First-principles data

Calculations on Li2AgSbSe4 in No. 82 with r2SCAN+rVV10 shifted to the HSE06 gap yield a calculated absorption onset relative to the band gap of 0.03 eV, a direct-transition absorption onset at α = 10 × 10⁴ cm⁻¹ of 2.17 eV, a direct contribution to the absorption coefficient at 589 nm of 7.2 per μm and an ideal solar cell efficiency η (thickness L = 0.5 μm, direct absorption) of 26.1 %.
With r2SCAN, we obtain for La2YAg2 in No. 11 a mean Bader effective charge Q_B of La of 0.64 e, a mean Bader effective charge Q_B of Y of 1.38 e and a mean Bader effective charge Q_B of Ag of -1.33 e.
With r2SCAN, we obtain for K5AuBr4 in No. 12 a ΔH_f of -1.71 eV per atom.
Calculations on Cu2ZnSnSe3S in No. 8 with r2SCAN yield a lattice vibrational free energy at 50 K of 28 meV atom⁻¹, a lattice vibrational free energy at 100 K of 23 meV atom⁻¹, a lattice vibrational free energy at 200 K of 1 meV atom⁻¹, a lattice vibrational free energy at 298 K of -32 meV atom⁻¹, a lattice vibrational free energy at 600 K of -176 meV atom⁻¹ and a lattice vibrational free energy at 1000 K of -427 meV atom⁻¹.
With r2SCAN+rVV10, we obtain for BiScO4 in Cmmm a ΔH_f of -2.20 eV per atom.
With PET-OMat-S (machine-learned potential), we obtain for Sc6Ru4FeCo in No. 51 (m/n superlattice, m = 2, n = 2) a G_VRH of 42.64 GPa, an E_VRH of 113.3 GPa, an isotropic Poisson ratio (VRH) of 0.329, an isotropic aggregate V_P of 4.997 km/s, a shear sound speed (polycrystalline) of 2.523 km/s and a Θ_D (elastic) of 332.2 K.
Calculations on Ba2MnTeO6 in No. 225 with r2SCAN yield a G_VRH of 69.21 GPa, an E_VRH of 176.5 GPa, a c11 of 199.0 GPa, a c12 of 96.80 GPa, a c44 of 84.79 GPa and a max. atomic spin moment m_s of 4.497 μ_B. Experimentally, it has an ordered moment of 4.34 μB (for Mn, 2.1 K, neutron powder diffraction).
With r2SCAN with HSE06 band edges, we obtain for a N vacancy in ZnWN2 in No. 194 a (0/+) donor level above the valence band of 0.31 eV, a (0/+) donor level below the conduction band of 0.65 eV, a (−/0) acceptor level above the valence band of 0.47 eV, a (−/0) acceptor level below the conduction band of 0.49 eV, a (2−/−) double acceptor level above the valence band of 0.86 eV and a (2−/−) double acceptor level below the conduction band of 0.09 eV.
Calculations on tetragonal Lu2Ge2O7 with r2SCAN yield a √⟨u_c²⟩ of Lu at 298 K of 0.064 angstrom, a root-mean-square displacement of lutetium perpendicular to the c axis at 298 K of 0.064 angstrom, a √⟨u_c²⟩ of Ge at 298 K of 0.068 angstrom, a root-mean-square displacement of germanium perpendicular to the c axis at 298 K of 0.060 angstrom, a √⟨u_c²⟩ of O at 298 K of 0.086 angstrom and a root-mean-square displacement of oxygen perpendicular to the c axis at 298 K of 0.088 angstrom.
Calculations on GdRu2Ge2 in No. 139 with PBEsol yield an a-axis resistivity at room temperature of 29 micro-ohm cm and a resistivity ρ_c at room temperature of 14 micro-ohm cm.
Calculations on ScZr3Zn8 in No. 156 with r2SCAN (remark: metallic, and in good metals electrons carry most of the heat) yield a B/G of 1.60, a P-wave velocity V_P of 5.27 km/s, a transverse elastic wave velocity v_t of 3.07 km/s, a v_m of 3.41 km/s, a Debye temperature of 398 K and a glass limit of κ_lat of 0.98 W/(m·K).
With SevenNet-0+D3(BJ) (machine-learned potential), we obtain for Ca2InSbO6 in No. 12 a ΔH_f of -2.32 eV per atom.
With PBEsol, we obtain for TiRuFeGe in F-43m (remark: without LO-TO splitting) a highest-frequency Γ mode without LO–TO splitting of 270 cm-1.
Calculations on WMo in No. 67 with r2SCAN yield a smallest molybdenum–molybdenum separation d_min of 2.73 angstrom and a NN W–Mo separation of 2.74 angstrom.
Calculations on Sr3Ag2Zn2 in C2/m with r2SCAN yield an optical reflectivity R at 450 nm of 61 %, an optical reflectivity R at 550 nm of 66 %, an optical reflectivity R at 633 nm of 68 % and an optical reflectivity R at 650 nm of 67 %.
Calculations on Mg4Pt5Sb4 in R3m with r2SCAN yield a density of states at the Fermi level of 0.37 per eV per atom.
With r2SCAN, we obtain for C on O's site next to Ge on In's site in bixbyite In2O3 in Ia-3 a metastable (3+/4+) transition level above the valence band of 0.50 eV.
With MACE-MPA-0 (machine-learned potential), we obtain for FePd4 in No. 87 (remark: without LO-TO splitting) a highest-frequency Γ mode without LO–TO splitting of 195 cm-1.
With r2SCAN+rVV10 with HSE06 band edges, we obtain for MgAl2C2(0001) with an actinium dihydride (110) overlayer (remark: this method failed a lab check: a barrier's change between two metals on one substrate) an n-SBH of 1.27 eV and a p-SBH of 1.26 eV.
With r2SCAN, we obtain for HgCr2O4 in No. 141 a max. atomic spin moment m_s of 2.432 μ_B. In the lab, HgCr2O4 (Fd-3m) shows an ordered moment of 1.74 μB (for Cr, assuming a single magnetic phase, at a low temperature, by neutron diffraction, on a polycrystal).
Calculations on BaGd2Te4 in No. 62 with r2SCAN+rVV10 yield a magnitude of m_s(Gd) with SOC of 7.00 μ_B.
With r2SCAN, we obtain for CdSnGeAsP in No. 1 (absolute temperature 600 K) a κ_L,a of 1.7 W/(m·K), a b-direction phonon thermal conductivity k_ph of 1.5 W/(m·K) and a phonon thermal conductivity parallel to c of 1.1 W/(m·K).
Calculations on CaYMn2O6 in No. 26 with r2SCAN+U yield a NN Mn–O separation of 1.91 angstrom, a NN Y–O separation of 2.28 angstrom and a NN Ca–O separation of 2.31 angstrom.
With PBEsol+DMFT, we obtain for FeNiAs in No. 189 (remark: not the ground state) a long-time d-shell moment in the paramagnet (maximum over sites) of 1.359 μ_B, a largest unscreened (instantaneous) d-shell local moment of 2.115 μ_B and a ratio of the quasiparticle effective mass to the band mass of 3.120.
With r2SCAN, we obtain for KPb2 in P63/mmc a bare conduction-electron plasma energy E_p of 4.31 eV, a smallest principal Drude plasma energy ħω_p of 4.03 eV, a lowest plasmon frequency of 10.42 eV, a −Re(ε)/Im(ε) at a wavelength of 633 nm of 0.82, an α_s (opaque sample) of 32 % and a visible light transmission (VLT) through a 10 nm film of 34 %.
With r2SCAN, we obtain for Sc3Al in P63/mmc a largest atomic magnetic moment of 0.38 μ_B, a μ_0M of 0.22 T, a Fermi-level spin polarization magnitude of 51 % and an E(lowest non-FM order) − E(FM) of 7 meV per magnetic atom.
With r2SCAN, we obtain for Al4TiO8 in No. 12 (absolute temperature 600 K) a κ-weighted median phonon group velocity for transport along the least conductive direction of 2.8 km/s and a median phonon lifetime (heat-carrying modes, minimum-κ direction) of 2.8 ps.
With HSE06, we obtain for ZrCo2Sb2 in I4/mmm a mean density of states in a window of roughly ±0.2 eV centred on E_F of 0.300 states/eV per atom, a spin polarisation in the vicinity of the Fermi level of -33.36 % and a max. atomic spin moment m_s of 1.024 μ_B.
Calculations on Hf3O3N2 in No. 8 with r2SCAN (remark: without LO-TO splitting) yield a highest-frequency Γ mode without LO–TO splitting of 822 cm-1.
With r2SCAN with spin–orbit coupling, we obtain for Rb2MnBrCl5 in No. 107 a manganese orbital moment m_orb for S ∥ c of -0.002 μ_B and a bromine orbital moment m_orb for S ∥ c of -0.002 μ_B.
Calculations on alpha-Sn (absolute temperature 300 K) with r2SCAN yield a median mean free path of heat-carrying phonons of 520 nm, a median group velocity v_g of the heat carriers of 1.9 km/s and a median relaxation time of heat-carrying phonons of 270 ps.
With r2SCAN, we obtain for LaRhAu2 in C2/c a V/N of 21.1 Å³ per atom.